Gd3Ga5O12 (garnet, Ia-3d, Z = 8, single crystal, Czochralski-grown, slightly contaminated during growth) by measurement -> volume of the unit cell 1899 Å³
NiMnSb (F-43m, Z = 4, bulk) by measurement -> volume of the unit cell 205.7 Å³
LiSn4Au3 (P63mc, Z = 2, diffraction) by measurement -> volume of the unit cell 357.8 Å³
PdMg (B2, Pm-3m, Z = 1) by measurement -> volume of the unit cell 31.86 Å³
CuMn2InSe4 (I-42m, Z = 2, powder X-ray diffraction) by measurement -> volume of the unit cell 390.8 Å³
HgI2 (P42/nmc, Z = 8, 200 K, diffraction) by measurement -> volume of the unit cell 952.2 Å³
BaThO3 (cubic, Pm-3m, Z = 1) by measurement -> volume of the unit cell 90.46 Å³
CdTe (F-43m, 8 atoms per cell) by measurement -> volume of the unit cell 272.2 Å³
U (γ, Im-3m, 2 atoms per cell) by measurement -> volume of the unit cell 43.76 Å³
MnSb2O4 (PbPb2O4 type, P42/mbc, 28 atoms per cell) by measurement -> volume of the unit cell 453.8 Å³
C9H2F2N2S2 (P-1, 34 atoms per cell, 93 K, diffraction) by measurement -> volume of the unit cell 413 Å³
NaRuO2 (R-3m, hexagonal axes, Z = 3, diffraction) by measurement -> volume of the unit cell 130.1 Å³
V2Cu3O8 (P-1, 13 atoms per cell, diffraction) by measurement -> volume of the unit cell 155.7 Å³
CsAlH8N4 (P4/n, 28 atoms per cell, diffraction) by measurement -> volume of the unit cell 306.2 Å³
N (β, P63/mmc, 4 atoms per cell, below -210.004 C) by measurement -> volume of the unit cell 93.81 Å³
BeCl2 (Ibam, 12 atoms per cell, diffraction) by measurement -> volume of the unit cell 270.9 Å³